Compound & Space group & Case & observed & Theory & Remark & Result \\
\hline
ordered CdTe0.25Se0.75 & Pm-3m, No. 221 & - & - & SCAN & - & DOS near EF (about ±0.2 eV) 0.232 states/eV per atom \\
ScTaRu & I4/mmm, No. 139 & - & - & DFT-r2SCAN & - & dip position in the reflection spectrum 570 nm; reflectivity at the dip 51 % \\
ordered ZnS0.625Te0.375 & Cm, No. 8 & - & - & DFT-r2SCAN & - & unit-cell parameter a 27.14 angstrom; lattice parameter b 4.008 angstrom; unit-cell parameter c 6.922 angstrom; lattice angle β of the conventional cell 104.7 degrees \\
CsCeS2Cl & P21/m & - & - & r2SCAN+rVV10 & - & formation energy per atom -2.06 eV per atom \\
CrNpSe4 & P2/m, No. 10 & - & - & r2SCAN+rVV10 & - & shortest Cr–Se distance 2.54 angstrom; shortest Np–Se distance 2.70 angstrom \\
D019 Ni3Sn & - & ε_biax = +1.6% in the (10-10) plane, all other strains zero & unstrained Ni3Sn (P63/mmc): band gap 0 eV (metallic, no gap) & r2SCAN+rVV10 & - & computed band-gap energy 0.00 eV \\
Na3Sc2IrO6 & C2/m, No. 12 & - & - & DFT-r2SCAN & - & Sc 3d orbital occupancy per atom 1.2; mean energy of the filled scandium 3d states measured from the valence band edge -4.13 eV; Ir 5d orbital occupancy per atom 7.2; mean energy of the filled iridium 5d states measured from the valence band edge -2.23 eV; O 2p orbital occupancy per atom 5.1; mean energy of the filled oxygen 2p states measured from the valence band edge -3.75 eV \\
quartz-structured SiO2(0001)/CuZn(110) interface & - & - & - & r2SCAN+rVV10 & this method failed a lab check: a work of adhesion's change between two substrates & work of separation (WoS) 0.280 J/m^2; metal–substrate work of adhesion Wa (not exceeding 2σ_metal) 0.285 J/m^2; wetting angle 145 degrees \\
TiMoAl2 & Imm2 & (010) surface, 10.5 Å film & - & PET-OMat-S (machine-learned potential) & - & surface formation energy 1.84 J/m^2 \\
VRhIrPt & Pmmm, No. 47 & - & - & DFT-r2SCAN & - & density of states at the Fermi energy 0.75 per eV per atom \\
SnGe7Si4 & P1, No. 1 & -0.8% isotropic strain within the (001) plane & - & DFT-PBEsol & - & computed minimum direct energy gap 0.392 eV \\
Cs4CeO4 & C2/m, No. 12 & - & - & r2SCAN+rVV10 shifted to the HSE06 gap & - & photon energy at which the direct absorption coefficient reaches 1 μm⁻¹ 4.02 eV; computed absorption onset relative to the band gap 0.55 eV; photon energy at which the direct absorption coefficient reaches 10 μm⁻¹ 4.25 eV; α_direct at λ = 589 nm 0.00 per μm; maximum theoretical PV efficiency for a 0.5-micrometer-thick absorber (direct absorption only) 0.1 % \\
ordered Hg0.5Cd0.25Zn0.25S & I-42m, No. 121 & - & - & DD-r2SCANH with spin-orbit coupling & - & computed band-gap energy 1.57 eV \\
Ta2CP & P63/mmc & - & - & DFT-r2SCAN & - & G-modulus 156 GPa; elastic modulus (E) 388 GPa; Poisson coefficient 0.24; ρ_calc 12.5 g/cm³; incompressibility K 250 GPa; universal anisotropy index (5G_V/GR + KV/KR − 6) 0.36 \\
europium(III) oxybromide & P4/nmm, No. 129 & - & - & r2SCAN+rVV10 & - & total magnetic moment per atom 2.00 μB per atom \\
C4H12Cl4N2Pt & Cmce, No. 64 & - & - & r2SCAN+rVV10 & - & bulk modulus 19 GPa \\